| formula | space group | system | method | V/N [A^3/atom] | experiment |
|---|---|---|---|---|---|
| KCsH2O2 | P1, triclinic | - | LDA | 14 | - |
| Cu7Ru | Fm-3m, cubic | - | vdW-DF-cx | 12 | - |
| YCa6Te8 | Fm-3m, cubic | - | r2SCAN+rVV10 | 33 | - |
| AlGa2SbTe6 | P1, triclinic | - | r2SCAN+rVV10 | 32 | - |
| ZrLa2O5 | Pnma, orthorhombic | - | PBEsol | 16 | - |
| Ru4Ag3 | R-3m, rhombohedral | - | r²SCAN | 15 | - |
| Ti3S2Te4 | P3m1, trigonal | at 4 GPa | LDA | 21 | - |
| CaScAs | P4/nmm | - | r²SCAN | 23 | - |
| Ra2CaC6O6N6 | R-3 | - | r²SCAN | 13 | - |
| TaTi3KSi6As2 | Amm2, orthorhombic | - | r²SCAN | 17 | - |
| AlB3N4 | P-4m2, tetragonal | - | r²SCAN | 7 | - |
| ZnTe | P6422, hexagonal | - | HSE06 | 26 | ZnTe (F-43m): volume 28.22 Å³/atom (diffraction) |